First-principles data

tetragonal InCu$_2$Pd$_5$Ca$_2$ in P4/mbm, isolated Zn solute atom by r²SCAN (remark: it replaces Cu; with a chemical potential of -0.03 eV for the replaced atom) -> enthalpy of solution from the pure element -0.65 eV
orthorhombic Ir$_2$FeW in Cmcm by r²SCAN -> atomic volume 13.8 Å³/atom
CsTa3O6(SeO3)2 in P-3m1, trigonal by r²SCAN (remark: has imaginary modes) -> min. phonon freq. (imag. as negative) -20 cm^-1, frequency of the highest phonon mode 1038 cm^-1
orthorhombic barium fluoride in Pnma, $\mathrm{V_{Ba}}$ by r2SCAN with HSE06 band edges -> emission FWHM at 300 K for electron capture in charge state -1 0.76 eV
monoclinic Tl$_3$BSe$_3$ in P2$_1$/m, $\mathrm{Br_{Se}}$, Wyck. 4f, x/a = 0.25, y/b = 0.58, z/c = 0.17 by r2SCAN+rVV10 with HSE06 band edges -> E(+/0) - E$_{VBM}$ 1.23 eV, donor ionization energy (+/0) 0.01 eV
zinc-blende GaAs in F-43m, +1.5% shear strain between [110] and [001] by GFN1-xTB (tight binding) (remark: without LO-TO splitting) -> highest-frequency Γ mode without LO–TO splitting 216 cm^-1; vs experiment: unstrained GaAs (F-43m): highest zone-centre phonon 268.2 cm⁻¹ (far-infrared ellipsometry)
V5CrRu6 in Cmmm by r²SCAN -> electric field gradient V$_{zz}$ at Cr -0.74 ×10²¹ V/m², EFG asymmetry parameter η at the Cr site 0.69, size of the Cr NMR quadrupolar coupling C$_Q$ 2.67 MHz, highest-frequency Cr NQR line 1.44 MHz
tetragonal ZnNbZr$_2$ in P4/mmm by r²SCAN -> C11 140 GPa, C12 123 GPa, C13 88.7 GPa, C33 127 GPa, C44 56.4 GPa, C66 50.9 GPa
orthorhombic Pt$_3$La$_2$Si$_5$ in Ibam by r²SCAN -> atomic volume 18.1 Å³/atom
cubic ErSb(100)/pyrochlore La$_2$Zr$_2$O$_7$(110) interface by r2SCAN+rVV10 with HSE06 band edges (remark: this method failed a lab check: a barrier's change between two metals on one substrate; 4f levels left out) -> n-type barrier height 1.94 eV, p-type barrier height 3.60 eV
monoclinic AlAu$_6$Cu$_2$ in C2/m by r²SCAN -> shortest Au–Al bond length 2.60 Å, shortest Cu–Au bond length 2.68 Å
Sr(NH2)2 in P21/c by r²SCAN -> bulk modulus B 26 GPa
trigonal W$_2$AsTe$_4$ in P$\bar{3}$m1 by r2SCAN+rVV10 -> density 8.81 g cm⁻³, cohesive energy 4.34 eV/atom
monoclinic CoLa$_3$Ca in C2/m by r²SCAN -> net magnetic moment μ 0.04 μB/atom
LaBi in Fm-3m, (110) surface, ending in LaBi over LaBi by r2SCAN+rVV10 -> γ$_{surf}$ 1.10 J/m^2
Cr(110) bonded to Li$_2$O(110) by r2SCAN+rVV10 (remark: this method failed a lab check: a work of adhesion's change between two substrates) -> work of separation 1.73 J/m^2, work of adhesion W$_{ad}$ (at most 2γ_metal) 1.73 J/m^2, Young–Dupré contact angle 117 °